Simulation summary

We ran GW (G0W0@PBE) on 2H-WSe2 in P63/mmc (+3% shear strain between [11-20] and [0001]) and found that its theoretical E_g is 1.52 eV. Experimentally, unstrained WSe2 (P63/mmc) has a band gap of 1.23 eV.

We ran r2SCAN+rVV10 on C₁₀H₁₇NO₅S in P-1 and found that its ΔE_hull is 204 meV per atom, its cohesive energy (E_coh) is 4.44 eV/atom and its density ρ is 1.52 g/cm3.

We ran r2SCAN+rVV10 on α-CaF₂(111) grown on tetragonal Ba₂TiSi₂O₈(100) and found that its work of interfacial separation is 0.508 J/m2, its shortest interatomic distance across the interface is 2.24 Å and its interfacial dipole shift is 0.235 eV.

When Bi₂Sc₂Sr₂S in I4/mmm is calculated with r2SCAN+rVV10, the 4d-projected local density of states at the Fermi level per eV per strontium atom is 0.67, the 3d-projected local density of states at the Fermi level per eV per scandium atom is 1.39, the 6s-projected local density of states at the Fermi level per eV per bismuth atom is 0.013, the 6p-projected local density of states at the Fermi level per eV per bismuth atom is 0.090 and the 3p-projected local density of states at the Fermi level per eV per sulfur atom is 0.059.

When C15H20ClNO3 in P-1 is calculated with r2SCAN with spin–orbit coupling, the hole-band spin splitting is 0.00 meV, the VB spin-splitting coefficient α is 0.00 eV Å, the conduction-band spin splitting Δ_c is 0.00 meV and the spin-splitting coefficient α_CB is 0.00 eV Å.

We ran r2SCAN meta-GGA on Sn₂Pd₄CaBa in P-6m2 and found that its DOS at E_F is 0.54 per eV per atom.

When Cd₂Au₂Ba₃As₄ in P-3m1 is calculated with MACE-MPA-0 (machine-learned potential) (remark: without LO-TO splitting), the highest optical phonon frequency at Γ is 149 cm-1.

We ran r2SCAN+rVV10 on SnTlP in P6₃mc (remark: with spin-orbit coupling) and found that its energy relative to competing phases is 34 meV per atom.

When CH/ZrS₂ bilayer is calculated with r2SCAN+rVV10 (remark: unreliable, as it has next to no gap), the adhesion energy is 14.1 meV/Å^2, the interlayer separation is 2.78 Å and the dipole-induced potential step at the interface is -0.632 eV.

When HfIrCuIn in F-43m is calculated with r2SCAN meta-GGA, the unscreened Drude ħω_p is 4.61 eV, the lowest plasmon frequency is 13.83 eV, the α_s (opaque sample) is 50 %, the daylight transmittance of a 10 nm film is 37 % and the average interband ε₂ between 800 and 2500 nm is 13.

We ran r2SCAN meta-GGA on InAgAu₂ in Pmmn and found that its plasma energy ħω_p is 8.04 eV, its v_F,rms is 12.8 ×10⁵ m/s, its λ × ρ_0 is 10.1 ×10⁻¹⁶ Ω m², its minimum plasma energy ħω_p is 7.75 eV, its maximum Drude plasma frequency is 8.58 eV and its ρλ along the most favorable axis is 9.01 ×10⁻¹⁶ Ω m².

We ran GLLB-SC on Rb2AgTlF6 in C2/m (+2% uniaxial strain along [100]) and found that its theoretical direct band gap is 3.150 eV.

When GaAuYCd in F-43m is calculated with PET-OMat-S (machine-learned potential), the incompressibility is 73 GPa.

We ran r2SCAN meta-GGA on the Co₂TiB₄ (1 0 1) surface in Immm (top layer half a plane of Ti, then B) and found that its outward displacement of the outermost Ti atoms relative to the slab centre is -0.11 Å.

We ran HSE06 hybrid DFT on Sm5V2O12 in C2/m (remark: 4f moments left out) and found that its max abs(m) in V atomic spheres is 0.43 Bohr magnetons.

We ran r2SCAN meta-GGA on Ca₃Ba₈ in C2/m and found that its atomic volume is 59.4 Å³ per atom.

We ran r2SCAN meta-GGA on K4LaPu3O12 in I4/mmm and found that its electron band mass is 6.40 m_0.

When Sc3Se2O2 in C2/m is calculated with SevenNet-l3i5 (machine-learned potential), the atomic volume is 16.7 Å³ per atom.

We ran r2SCAN meta-GGA on NaSr₄GdYAlB₆O₁₈ in P1 and found that its heat of formation is -3.09 eV/atom.

When a silicon vacancy defect (v_Si) in calcium titanium silicate in C2/c is calculated with HSE06 hybrid DFT (remark: further charges may be stable), the charge-state transition level (2+/4+) referenced to the VBM is 1.54 eV, the charge-state transition level (2+/4+) under the CBM is 3.15 eV, the charge-state transition level (+/2+) referenced to the VBM is 1.99 eV, the charge-state transition level (+/2+) under the CBM is 2.69 eV, the charge-state transition level (2−/+) referenced to the VBM is 2.05 eV and the charge-state transition level (2−/+) under the CBM is 2.64 eV.

We ran r2SCAN+U+rVV10 on SnCrRbCl₆ in P312 and found that its heat of formation is -1.48 eV/atom.

When a nickel-on-copper substitution (Ni_Cu) in CuDy₃GeSe₇ in P6₃ (Δμ at the growth limit of lowest defect ΔH_f) is calculated with r2SCAN with HSE06 band edges, the defect formation energy with E_F halfway between the VBM and CBM is 0.93 eV.

We ran r2SCAN meta-GGA on CuIr₂Rh in C2/m and found that its interband part of Im ε(ω) at a photon energy of 0.5 eV is 134, its interband part of Im ε(ω) at a photon energy of 0.75 eV is 130, its interband part of Im ε(ω) at a photon energy of 1 eV is 104, its interband part of Im ε(ω) at a photon energy of 1.25 eV is 81, its interband part of Im ε(ω) at a photon energy of 1.5 eV is 53 and its interband part of Im ε(ω) at a photon energy of 2 eV is 31.

We ran WC on NiMnCu₄Ge₂S₈ in Amm2 (remark: doubtful: it includes the strain energy of another functional's geometry) and found that its excess enthalpy over a mechanical mixture of I-42m Cu₂MnGeS₄ and I-42m Cu₂NiGeS₄ is 0.349 meV per atom.

We ran r2SCAN+rVV10 with HSE06 band edges on a lithium-on-cadmium substitution (Li_Cd) in ZnCdSe₂ in P3m1 and found that its charge-state transition level (−/0) referenced to the VBM is 0.11 eV and its charge-state transition level (−/0) under the CBM is 1.65 eV.

When beta-CrSr₂O₄ is calculated with r2SCAN+U, the m*_DOS (electrons) is 17 m_0, the conduction band effective density of states N_c at 300 K is 1.8e+21 cm⁻³, the energy offset of the next same-spin conduction band is 0.00 eV, the effective hole mass is 16 m_0, the hole density-of-states effective mass is 13 m_0 and the effective valence band density of states (300 K) is 1.1e+21 cm⁻³.

We ran HSE06 with spin–orbit coupling on Zn₀.₆₈₇₅Mg₀.₃₁₂₅S₀.₆₂₅Te₀.₃₇₅/Cd₀.₀₆₂₅Mg₀.₉₃₇₅S₀.₈₁₂₅Se₀.₁₈₇₅, pseudomorphic on Zn₀.₆₈₇₅Cd₀.₃₁₂₅Se(001) and found that its conduction band lineup (second layer measured from the first layer) is 0.177 eV, its valence band lineup (first layer measured from the second layer) is 1.422 eV, its theoretical bandgap of the first layer is 2.266 eV and its theoretical bandgap of the second layer is 3.865 eV.

We ran r2SCAN+rVV10 on NiH₆I₂ in C2/m and found that its d_NN(H–H) is 0.75 Å and its nearest-neighbour Ni–I distance is 2.49 Å.

We ran PBEsol+DMFT on NbWO4 in Cmmm and found that its theoretical E_g is 0.00 eV.

We ran r2SCAN+U on CrFr₂F₅ in P4/mmm and found that its electron band mass is 1.70 m_0.

When C₅H₄BF₃N₂O₃ in Pca2₁ is calculated with r2SCAN+rVV10, the ΔE_hull is 459 meV per atom, the cohesive energy (E_coh) is 4.94 eV/atom and the density ρ is 1.79 g/cm3.

We ran r2SCAN+U on FeMo₇P₁₆O₅₆ in P-1 and found that its heat of formation is -2.32 eV/atom.